[r2SCAN+U] NiTe2O5 (Pnma, orthorhombic): magnetization M = 0.00 μB per atom
[r2SCAN] LaMgIn4O8 (R3m, rhombohedral): abs. cross section per particle volume (small sphere in water, 400–700 nm) = 5.0 μm²/μm³, abs. cross section per particle volume (small sphere in water, 700–1350 nm) = 12 μm²/μm³
[r2SCAN] Mg12In3Bi (P4/mmm, tetragonal): ρ × λ (worst axis) = 15.5 ×10⁻¹⁶ Ω m²
[r2SCAN] Ca3MgPa2N6 (C2/m): valence-band hole effective mass at an angle of 3° to the reciprocal axis a* = 0.66 m₀, m_h* along b = 5.3 m₀, valence-band hole effective mass at an angle of 3° to c = 5.9 m₀
[r2SCAN+U] K2PuO2Cl4 (C2/m, monoclinic): atomic volume = 25.4 Å3/atom
[r2SCAN+rVV10] YPuI6 (C2, monoclinic): energy above the convex hull = 8 meV/atom, cohesive energy E_c = 3.61 eV/atom, theoretical density = 5.20 g/cc, formation energy with SOC = -1.482 eV/atom
[PBEsol] PtAlIn (P4/nmm, tetragonal), [100] axis strained uniaxially by +0.75%: atomic volume = 19.3 Å3/atom
[r2SCAN] Al2O3 (Pbca, orthorhombic): average Bader charge of Al = 2.59 e, average Bader charge of O = -1.73 e
[r2SCAN+rVV10 shifted to the HSE06 gap] Rb2Li2US4 (C2/m, monoclinic): long-wavelength limit of the optical refractive index n_∞ = 2.02, high-frequency dielectric constant = 4.07, 589 nm refractive index = 2.09, long-wavelength birefringence = 0.113, Δn at 589 nm = 0.150, Abbe number V_d = 17
[r2SCAN] RhPd2Pt (P63/mmc): real part ε_1 of the complex permittivity for 633 nm light = -22, imaginary relative permittivity (2nk) at 633 nm = 22
[r2SCAN+rVV10 with HSE06 band edges] ScAlN2(110) [wurtzite (10-10)]/tetragonal BaTiO3(110): VBM of ScAlN2 relative to BaTiO3 = 2.49 eV, CBM of ScAlN2 relative to BaTiO3 = 3.41 eV
[r2SCAN] Ba2Au3Ge (Pmm2, orthorhombic): atomic volume = 28.2 Å3/atom
[r2SCAN] RbTlAs2O6 (C2/c): first-neighbor distance r(As–O) = 1.63 Å, first-neighbor distance r(Tl–O) = 2.86 Å, first-neighbor distance r(Rb–O) = 2.94 Å
[r2SCAN] CdP2 (P21/c): single-crystal elastic constant C44 = 18.2 GPa, single-crystal elastic constant C55 = 33.0 GPa, single-crystal elastic constant C66 = 38.7 GPa, single-crystal elastic constant C15 = -2.6 GPa, single-crystal elastic constant C25 = 5.4 GPa, single-crystal elastic constant C35 = 1.8 GPa
[r2SCAN] Ti4AuInN2 (P-6m2): reflectivity at 450 nm = 51 %, reflectivity at 550 nm = 51 %, reflectivity at 633 nm = 53 %, reflectivity at 650 nm = 54 %
[HISS] HgGaAsBr2 (Fddd, orthorhombic): calculated E_g (HISS) = 2.76 eV, calculated difference between the lowest direct and fundamental band gaps (E_dir − E_g) in HISS = 0.01 eV
[r2SCAN] BaZnGaAl2 (I4mm, tetragonal): elastic shear modulus = 40.2 GPa, Young's modulus E = 97.5 GPa, Poisson's ratio = 0.21, theoretical density = 4.88 g/cc, bulk modulus of elasticity = 56.6 GPa, universal anisotropy index A^U = 0.78
[HSEsol] hcp Gd: shear modulus (isotropic average) = 28.3 GPa, tensile modulus (isotropic) = 68.6 GPa, isotropic Poisson's ratio = 0.212, elastic constant C11 = 80.9 GPa, elastic constant C12 = 25.4 GPa, elastic constant C13 = 16.2 GPa [lab value: shear modulus 22.2 GPa (hcp), Young's modulus 56.2 GPa, Poisson's ratio 0.259 (α (hcp)), C11 66.7 GPa (α, hcp, single crystal, 298 K, adiabatic), C12 25 GPa (α, hcp, single crystal, 298 K, adiabatic), C13 20.72 GPa (quoted from Palmer)]
[PBEsol] La2GaAl4Si (Amm2, orthorhombic) (remark: doubtful): electronic density of states near the Fermi level (within about 0.2 eV) = 0.286 states/eV per atom
[r2SCAN+U+rVV10] ZnMnCl4 (P2/m, monoclinic): magnetization M = 0.00 μB per atom
[r2SCAN] CaAg2ZnIn (Imm2, orthorhombic): reflectivity at 450 nm = 62 %, reflectivity at 550 nm = 78 %, reflectivity at 633 nm = 77 %, reflectivity at 650 nm = 75 %
[r2SCAN] Heusler NdAu2In: electrical resistivity at 300 K = 33.0 micro-ohm cm
[r2SCAN] NbVTe4 (P-3m1, trigonal): atomic volume = 28.0 Å3/atom
[PBE0] rock-salt RbI (Fm-3m, cubic): elastic constant C33 = 23.2 GPa, elastic constant C44 = 3.1 GPa, elastic constant C66 = 3.1 GPa [lab value: C44 2.78 GPa (NaCl structure, single crystal, 298 K, adiabatic, ultrasonic)]